Simulation summary

1. Ta(110) grown on Bi2Se3(0001): r2SCAN+rVV10 (remark: this method failed a lab check: work of separation) separation work 2.82 J/m²
2. LaZnSn2Si (#107): HSE calculated E_g 0.00 eV
3. Sr2PtGe3 (#69): r²SCAN unscreened Drude plasma energy 3.13 eV, minimum principal-axis bare plasma energy ħω_p,min 1.88 eV, lowest plasmon energy 13.18 eV, solar absorptance of an opaque sample 56 %, daylight transmission at 10 nm thickness 33 %, spectral width of the hyperbolic regime 0.00 eV
4. AlSb(110) grown on PbS(100): r2SCAN+rVV10 separation work 0.69 J/m², shortest interfacial contact distance 2.32 Å
5. LiTiGa6 (#123), (113) surface plane: r²SCAN surface energy γ 0.74 J/m²
6. InGaZnO4 (#10), complex of a missing O atom and N substituting for O (v_O–N_O), ordered alloy: HSE (remark: the host may rearrange around N_O–v_O(+7); N_O–v_O(+7) may not be converged; shallow levels aren't counted) maximum stable charge 7 e
7. Ra2CmMoO6 (#139): r2SCAN+U 2p orbital population per O atom (occupied states) 5.0, VBM-referenced center of mass of the occupied O 2p partial DOS -3.62 eV
8. Sr4Zn2Ga (#166): r²SCAN CIELAB lightness 83, a* value -1, CIE 1976 b* coordinate 3, C* 3
9. SnS (#63): r2SCAN+rVV10 exfoliation energy (E_exf) 30.6 meV/Å², exfoliation energy 126 meV per atom, ionisation energy of the monolayer 4.76 eV
10. antifluorite Li2Se (#225): revPBE+D3 ΔH_f -1.34 eV per atom [observed: formation enthalpy = -425.8 kJ/mol (electrochemistry and calorimetry)]
11. Cs3B3O4(OH)4·2H2O (#36): HSE calculated E_g 6.11 eV
12. NaZn4Sb3 (#194): r²SCAN Im ε_inter at ħω = 0.5 eV 4.3, Im ε_inter at ħω = 0.75 eV 1.4, Im ε_inter at ħω = 1 eV 0.72, Im ε_inter at ħω = 1.25 eV 2.4, Im ε_inter at ħω = 1.5 eV 5.2, Im ε_inter at ħω = 2 eV 5.8
13. MoCo2Ni (#139): r²SCAN elastic stiffness constant C11 385 GPa, elastic stiffness constant C12 70.8 GPa, elastic stiffness constant C13 205 GPa, elastic stiffness constant C33 262 GPa, elastic stiffness constant C44 164 GPa, elastic stiffness constant C66 35.3 GPa
14. CdGaBiSe (#160): vdW-DF2 elastic stiffness constant C33 61.62 GPa, elastic stiffness constant C44 12.17 GPa, Voigt-Reuss-Hill Poisson ratio ν_VRH 0.304, polycrystalline P-wave velocity 2.974 km/s, S-wave velocity of the polycrystalline material 1.578 km/s, θ_D from the mean sound velocity 160.9 K
15. Ni3Ir (#59): r²SCAN (remark: metallic, and in good metals electrons carry most of the heat) ratio of bulk to shear moduli (K/G) 3.04, v_l 5.19 km/s, v_t 2.48 km/s, average sound velocity 2.79 km/s, T_D 367 K, theoretical minimum κ_L 1.1 W m-1 K-1
16. Y6MoO12 (R-3): r²SCAN largest principal value of the r2SCAN BTE lattice thermal conductivity tensor at room temperature 4.33 W m-1 K-1
17. Zr3Co2Rh (#123): r²SCAN N(E_F) 0.62 per eV per atom
18. Mg6PdIn (#123): r²SCAN incompressibility 54 GPa
19. CaNi2Al (Pmma): r²SCAN ρ_calc 4.55 g/cc, energy relative to competing phases 107 meV per atom, E_coh 4.04 eV per atom, DOS at E_F 0.67 per eV per atom
20. Bi2WO6 (Aea2), Bi vacancy, in the growth that favours it most: r2SCAN with HSE06 band edges (remark: By its imaginary polar vibration the perfect crystal would distort at 0 K, and these numbers are for the undistorted form) formation energy in the +3 charge state with the Fermi level at the valence band maximum 2.22 eV, formation energy in the +2 charge state with the Fermi level at the valence band maximum 2.27 eV, formation energy in the +1 charge state with the Fermi level at the valence band maximum 3.40 eV, formation energy in the -3 charge state with the Fermi level at the valence band maximum 8.09 eV
21. MgGeF4 (#5): r2SCAN+rVV10 electron effective mass along the b axis 0.95 m₀, m_e* at 4° from c 2.1 m₀, CB effective mass m_e* at 4° from the a* direction 18 m₀
22. K2MgPuO6 (#225): r²SCAN mean Bader charge on potassium atoms 0.85 e, mean Bader charge on magnesium atoms 1.77 e, mean Bader charge on plutonium atoms 2.81 e, mean Bader charge on oxygen atoms -1.05 e
23. CsMgScF6 (#74): r²SCAN distance to the convex hull 0.0 meV per atom, E_coh 5.19 eV per atom, ρ_calc 3.57 g/cc
24. P63mc GaN(0001)A on F-43m BP(111)B: r2SCAN+rVV10 with HSE06 band edges valence band offset ΔE_v (positive if lower in the substrate) -1.55 eV